Calculated properties

formula & space group & system & measured & theory & remark & result \\
\hline
Ccce AuSn4(001) on P42/mnm TiO2(110) & - & - & - & r2SCAN+rVV10 & this method failed a lab check: work of separation & interfacial work of separation 0.55 J/m^2 \\
tetragonal Bi2La4O & I4/mmm & - & - & r2SCAN+rVV10 & - & ε2 at 3 eV excluding the intraband (Drude) term 9.0; ε2 at 5 eV excluding the intraband (Drude) term 9.1 \\
Ca3Zn4Si4 & Immm & - & - & r2SCAN meta-GGA & - & bare Drude plasma energy 2.51 eV; minimum unscreened plasma energy over polarizations 1.26 eV; lowest bulk plasmon energy 14.35 eV; solar absorptance αs (opaque) 48 %; visible light transmittance of a 10 nm film 15 %; hyperbolic bandwidth 0.26 eV \\
monoclinic O7PbRb2Si2 & C2/c & - & - & r2SCAN meta-GGA & - & Si 3p orbital occupancy per atom 0.9; centroid of the occupied Si 3p PDOS (E_VBM = 0) -3.79 eV; O 2p orbital occupancy per atom 5.1; centroid of the occupied O 2p PDOS (E_VBM = 0) -2.05 eV \\
orthorhombic BaMgSb2Sn & Cmc2_1 & - & - & r2SCAN+rVV10 & - & stiffness coefficient c44 13.9 GPa; stiffness coefficient c55 21.4 GPa; stiffness coefficient c66 34.6 GPa \\
tetragonal GeSn3 & P-4m2 & absolute temperature 300 K & - & r2SCAN meta-GGA & - & median mean free path Λ of thermal energy carriers 270 nm; median phonon group velocity (heat-carrying modes) 2.0 km/s; thermal-conductivity-weighted median phonon lifetime 130 ps \\
tetragonal Bi2BrO4Pr & P4/mmm & - & volume 17.89 Å³/atom (diffraction) & HSE06 hybrid DFT & - & V/N 18.3 Å³/atom \\
RbMnInI4 & P21/m & - & - & r2SCAN+U+rVV10 & - & average Bader volume of Rb 29.9 Å³; average Bader volume of Mn 16.1 Å³; average Bader volume of In 33.3 Å³; average Bader volume of I 52.5 Å³ \\
monoclinic Mg3N6Sc2U & C2/m & - & - & r2SCAN meta-GGA & - & conduction-band effective mass 4.70 m0 \\
P63mc CdSe(10-10) on P43212 Y2Ge2O7(001), fit 2 & - & - & - & r2SCAN+rVV10 & - & shortest interatomic distance across the interface 2.23 Å \\
rhombohedral NpO4Pr & R-3m & - & - & HSE06 hybrid DFT & 4f levels left out & calculated minimum direct band gap 2.48 eV \\
triclinic BiIn2MnS6 & P-1 & - & - & r2SCAN shifted to the HSE06 gap & - & RI at 589 nm (vibration direction 44° from b) 2.83; index of refraction at 589 nm along a principal axis tilted 42° from a 3.15; index of refraction at 589 nm along a principal axis tilted 48° from a 3.33 \\
tetragonal MgPd2Sb2Zr & I-42d & - & - & r2SCAN meta-GGA & - & 298 K rms displacement ⟨u_c²⟩^(1/2) of antimony atoms 0.074 Å; root-mean-square displacement of antimony perpendicular to the c axis at 298 K 0.074 Å \\
B19′ NiTi & - & - & - & HSE06 hybrid DFT & - & wavenumber of the lowest-lying optical phonon at the Brillouin zone centre (negative if imaginary) 162.4 1/cm \\
Tutton salt K2Ni(SeO4)2·6H2O & - & - & - & r2SCAN+U & - & Se 4p orbital occupancy per atom 1.4; centroid of the occupied Se 4p PDOS (E_VBM = 0) -5.28 eV; O 2p orbital occupancy per atom 5.0; centroid of the occupied O 2p PDOS (E_VBM = 0) -2.99 eV \\
monoclinic AsLa6P2Se3 & C2/m & - & - & r2SCAN+rVV10 & - & CIE 1976 lightness 55; colour parameter a* -10; CIE 1976 b* coordinate -9; CIE 1976 a,b chroma 13 \\
Mo4Rh8Co3Ni & Cm & +2% biaxial strain in the (010) plane & - & GGA-PBEsol & - & maximum first-shell Mo–neighbour separation r_max 2.817 Å; out-of-plane strain normal to (010) -1.426 % \\
monoclinic GaISe & C2/m & - & - & r2SCAN+D3(BJ) & - & wavenumber of the lowest-lying optical phonon at the Brillouin zone centre (negative if imaginary) 31.43 1/cm \\
rhombohedral CdCl3ISr & R3m & - & - & optB88-vdW & without LO-TO splitting & highest-frequency Γ mode without LO–TO splitting 217 1/cm \\
YVOSe2 & C2/m & neutral Se vacancy (3-fold site), 30-atom cell & - & HSE06 hybrid DFT & - & density of states N(E) averaged over approximately EF ± 0.4 eV 0.079 states/eV per atom; spin polarization near the Fermi level 95.80 %; total magnetization of the cell 14 μB; maximum spin magnetic moment on a single atom 2.234 μB \\
bixbyite In2O3 & Ia-3 & Zr(In)-Va(In) complex & - & r2SCAN meta-GGA & the host may rearrange around Zr_In–v_In(+1) & association energy for Zr(In)⁺ + Va(In)⁰ ⇌ (Zr(In)-Va(In))⁺ (energy released on pairing) 0.54 eV \\
triclinic CuFeLaO6 & P1 & - & - & r2SCAN+U & - & calculated VBM–CBM gap 1.01 eV \\
ThGe (100) [Fm-3m]/Cr3Si (100) [Pm-3n] interface & - & - & - & r2SCAN+rVV10 & - & interfacial work of separation 3.77 J/m^2; shortest interatomic distance across the interface 2.63 Å; work function difference (ThGe minus Cr3Si) -0.146 eV \\
orthorhombic Al2Na2Po3Te & Fmm2 & - & - & vdW-DF-C09 & - & formation energy -0.54 eV per atom \\